DFT results

Q: What does evGW0@r2SCAN give for tetragonal CdRb2GeSe4 in #82 (+4.5% shear strain between [100] and [001])?
A: The calculated VBM–CBM gap is 3.14 eV.

Q: What does r2SCAN meta-GGA give for orthorhombic Lu2BaS4 in #62?
A: The V_zz(Ba) is 5.17 ×10²¹ V/m², the EFG asymmetry parameter η at the Ba site is 0.60, the Ba quadrupolar coupling constant C_Q (absolute value) is 29.5 MHz and the maximum barium nuclear quadrupole resonance (NQR) frequency is 15.6 MHz.

Q: What does r2SCAN meta-GGA give for rhombohedral Sc2TeSe in #166?
A: The mean Bader charge on scandium atoms is 1.54 e, the mean Bader charge on tellurium atoms is -1.37 e and the mean Bader charge on selenium atoms is -1.71 e.

Task: estimate the r2SCAN+rVV10 result for an O_i^{×} center in cubic Al6CuAg in #225 (32-atom cell, from the pure elements) (remark: doubtful: it includes the strain energy of another functional's geometry).
Answer: defect formation energy -3.89 eV

Q: What does r2SCAN meta-GGA give for the (0001) facet of trigonal Sc2C in #164 (outermost layer Sc, subsurface C)?
A: The work function φ is 4.07 eV.

Q: What does r2SCAN meta-GGA give for Ba3Co4Ge4 in I-43m?
A: The per-atom electron population of the occupied Ba(5p) states is 5.9, the E_F-referenced center of mass of the occupied Ba 5p partial DOS is -13.46 eV, the per-atom electron population of the occupied Co(3d) states is 7.9, the E_F-referenced center of mass of the occupied Co 3d partial DOS is -1.92 eV, the per-atom electron population of the occupied Ge(4s) states is 1.6 and the E_F-referenced center of mass of the occupied Ge 4s partial DOS is -8.40 eV.

Task: estimate the r2SCAN meta-GGA result for hexagonal Al3AuSc3Ge2 in #189.
Answer: ħω_p 3.23 eV, r.m.s. Fermi speed 3.37 ×10⁵ m/s, product of electrical resistivity ρ and carrier mean free path λ 17.6 ×10⁻¹⁶ Ω m², minimum plasma frequency 2.07 eV, ω_p,max 3.68 eV and ρλ along the most favorable axis 13.9 ×10⁻¹⁶ Ω m²

Task: estimate the r2SCAN meta-GGA result for spinel CdIn2O4 in Fd-3m.
Answer: average LO phonon energy 62 meV

Task: estimate the r2SCAN shifted to the HSE06 gap result for tetragonal SnMg2SiP4 in #82.
Answer: refractive index at 589 nm (E ⊥ c) 3.09 and index of refraction along c at a wavelength of 589 nm 3.17

Q: What does r2SCAN+U give for cubic SnMnF6 in #225?
A: The average atomic basin volume of manganese from Bader analysis is 9.9 Å3, the average atomic basin volume of tin from Bader analysis is 9.3 Å3 and the average atomic basin volume of fluorine from Bader analysis is 16.6 Å3.

Task: estimate the HSE06 with r2SCAN's spin-orbit shift result for SbI3 on GaSe.
Answer: calculated bandgap of the bottom layer 2.983 eV and calculated bandgap of the top layer 2.416 eV

Task: estimate the r2SCAN + SOC result for n-type conduction in rhombohedral MgBa2B6O12 in #148.
Answer: thermopower at 900 K for a doping level of 1e+18 cm⁻³ -583 uV/K, thermopower at 900 K for a doping level of 1e+19 cm⁻³ -387 uV/K, thermopower at 900 K for a doping level of 1e+20 cm⁻³ -206 uV/K and thermopower at 900 K for a doping level of 1e+21 cm⁻³ -100 uV/K

Task: estimate the r2SCAN meta-GGA result for orthorhombic Sn2MgY2 in #71.
Answer: volume-normalized absorption cross section of a small nanosphere in water (400–700 nm) 14 μm²/μm³ and volume-normalized absorption cross section of a small nanosphere in water (700–1350 nm) 5.3 μm²/μm³

Q: What does r2SCAN+rVV10 give for orthorhombic copper monotelluride (001)/hexagonal LiPd (10-11)?
A: The work of separation W_sep is 1.26 J/m^2, the minimum distance across the interface d_min is 2.57 Å and the work function difference (film minus the substrate) is 1.10 eV.

Q: What does r2SCAN meta-GGA give for NaOsO2F2 in P21/c?
A: The DOS effective mass m_d* of the conduction band is 5.1 m_0, the effective DOS N_c (T = 300 K) is 2.9e+20 cm⁻³, the E(next same-spin CB) − E(lowest CB) is 0.03 eV, the hole eff. mass is 2.1 m_0, the hole DOS mass m_dh is 7.9 m_0 and the valence band effective density of states N_v at 300 K is 5.6e+20 cm⁻³.

Task: estimate the PET-OMat-S (machine-learned potential) result for tetragonal WMnSr2O6 in #87 (remark: not the ground state; without LO-TO splitting).
Answer: maximum zone-center phonon frequency (no LO-TO splitting) 786 1/cm
Experimentally, WMnSr2O6 (P21/c) has a highest zone-centre phonon of 830 cm⁻¹ (powder, Raman).

Task: estimate the Boltzmann equation in r2SCAN+rVV10 result for claudetite (As2O3) in #14 (temperature: 300).
Answer: direction-averaged lattice contribution to the thermal conductivity at 300 K from Boltzmann transport theory at the r2SCAN level 2.13 W/(m·K), worst-direction phonon thermal conductivity k_ph at 300 K (Boltzmann transport, r2SCAN) 1.14 W/(m·K), ratio of the largest to the smallest principal lattice thermal conductivity at 300 K in r2SCAN with van der Waals interactions 3.1, mean phonon Γ/ω (r2SCAN+vdW, 300 K) 2.8 % and r2SCAN BTE coherent share of κ_lat at 300 K 9.00 %

Q: What does r2SCAN+U+rVV10 give for orthorhombic Ti2Cs3Br9 in #36?
A: The per-atom electron population of the occupied Cs(5p) states is 6.0, the VBM-referenced center of mass of the occupied Cs 5p partial DOS is -7.64 eV, the per-atom electron population of the occupied Ti(3d) states is 2.5, the VBM-referenced center of mass of the occupied Ti 3d partial DOS is -2.23 eV, the per-atom electron population of the occupied Br(4p) states is 5.5 and the VBM-referenced center of mass of the occupied Br 4p partial DOS is -2.53 eV.

Q: What does GGA-PBEsol give for wurtzite GaN (+3% shear strain between [0001] and [1-100])?
A: The minimum optical phonon frequency ω_min at the Γ point (imaginary modes negative) is 137.6 1/cm, the average lattice thermal conductivity at 300 K is 212.3 W/(m·K), the lattice contribution to the thermal conductivity normal to the c axis at 300 K is 214.7 W/(m·K), the phonon thermal conductivity along the c-axis at 300 K is 207.5 W/(m·K) and the mean phonon thermal conductivity κ_ph at 300 K, excluding phonon-isotope scattering is 288.4 W/(m·K).
Experimentally, GaN (P63mc) has a thermal conductivity of 2 W/(cm K) (single crystal, 1e+18 carriers per cm³, in the basal plane, 298 K, n-type, laser flash) and a thermal conductivity of 2 W/(cm K) (single crystal, 1e+18 carriers per cm³, along c, 298 K, n-type, laser flash). Experimentally, unstrained GaN (wurtzite, P63mc) has a thermal conductivity of 2.2 W/(cm K) (300 K).

Task: estimate the r2SCAN meta-GGA result for orthorhombic RuPrO3 in #62.
Answer: shortest Ru–O bond length 2.02 Å and shortest Pr–O bond length 2.38 Å

Q: What does HSE06 + SOC give for n-type conduction in tetragonal K3SiF7 in #127?
A: The thermopower at 900 K for a doping level of 1e+18 cm⁻³ is -558 uV/K, the thermopower at 900 K for a doping level of 1e+19 cm⁻³ is -361 uV/K and the thermopower at 900 K for a doping level of 1e+20 cm⁻³ is -176 uV/K.

Q: What does r2SCAN meta-GGA give for tetragonal Ni4HfP2 in #136?
A: The elastic shear modulus is 86.2 GPa, the Young's modulus is 228 GPa, the Poisson's ratio is 0.32, the mass density is 9.46 g/cm^3, the incompressibility K is 215 GPa and the A_U is 0.14.

Task: estimate the r2SCAN meta-GGA result for LaPtAlGe2 in I4mm.
Answer: Al quadrupolar coupling constant C_Q (absolute value) 8.92 MHz, maximum aluminum nuclear quadrupole resonance (NQR) frequency 2.68 MHz, V_zz(Ge) -8.22 ×10²¹ V/m², EFG asymmetry parameter η at the Ge site 0.70, Ge quadrupolar coupling constant C_Q (absolute value) 39.0 MHz and maximum germanium nuclear quadrupole resonance (NQR) frequency 6.23 MHz

Q: What does r2SCAN+rVV10 with HSE06 band edges give for Fm-3m ScAs(100) on Fm-3m NaCl(100) (remark: this method failed a lab check: a barrier's change between two metals on one substrate)?
A: The n-type Schottky barrier is 1.79 eV and the p-type Schottky barrier is 4.90 eV.

Q: What does r2SCAN + SOC give for n-type conduction in monoclinic TaMg2N3 in #12?
A: The thermopower at 300 K for a doping level of 1e+18 cm⁻³ is -406 uV/K, the thermopower at 300 K for a doping level of 1e+19 cm⁻³ is -215 uV/K, the thermopower at 300 K for a doping level of 1e+20 cm⁻³ is -72 uV/K and the thermopower at 300 K for a doping level of 1e+21 cm⁻³ is -45 uV/K.

Task: estimate the r2SCAN+rVV10 result for melt-quenched amorphous Hf0.59Si0.41O1.15N0.567 (remark: a learned potential made the glass).
Answer: ρ 6.87 g/cm^3

Q: What does r2SCAN+U give for tetragonal Al2FeO4 in #141?
A: The formation enthalpy is -2.86 eV atom⁻¹.
Experimentally, Al2FeO4 (Fd-3m) has a formation enthalpy of -470 kcal/mol (298 K).

Task: estimate the r2SCAN meta-GGA result for orthorhombic Al5Cu5La2 in #47.
Answer: per-atom electron population of the occupied La(5d) states 2.4, E_F-referenced center of mass of the occupied La 5d partial DOS -2.32 eV, per-atom electron population of the occupied La(4f) states 0.2, E_F-referenced center of mass of the occupied La 4f partial DOS -1.87 eV, per-atom electron population of the occupied Cu(3d) states 9.7 and E_F-referenced center of mass of the occupied Cu 3d partial DOS -3.41 eV

Q: What does r2SCAN meta-GGA give for orthorhombic AuAgYLa in #38?
A: The V_zz(La) is 6.50 ×10²¹ V/m², the La quadrupolar coupling constant C_Q (absolute value) is 32.4 MHz, the maximum lanthanum nuclear quadrupole resonance (NQR) frequency is 6.93 MHz, the V_zz(Y) is 2.47 ×10²¹ V/m² and the EFG asymmetry parameter η at the Y site is 0.68.

Q: What does r2SCAN+rVV10 give for hexagonal Zn2CuRhBa4 in #187?
A: The real part of the dielectric constant at a wavelength of 633 nm is -5.0 and the imaginary part of the dielectric function at 633 nm is 11.

Task: estimate the r2SCAN+U shifted to the HSE06 gap result for monoclinic MgV3O13P3 in #11.
Answer: index of refraction at 589 nm for light polarized 18° from the c-axis 1.78, index of refraction along b at a wavelength of 589 nm 1.79 and refractive index at 589 nm for light polarized at 29° to a 1.85

Q: What does r2SCAN meta-GGA give for tetragonal BeS in #136?
A: The hydrostatic pressure coefficient of the energy gap is -39.1 meV/GPa, the calculated hydrostatic deformation potential of the gap (dE_g/dlnV) is 3.50 eV, the calculated logarithmic volume derivative of the minimum direct bandgap is 2.89 eV and the incompressibility K is 89.4 GPa.
In experiments on BeS (F-43m), the bulk modulus is 105 GPa.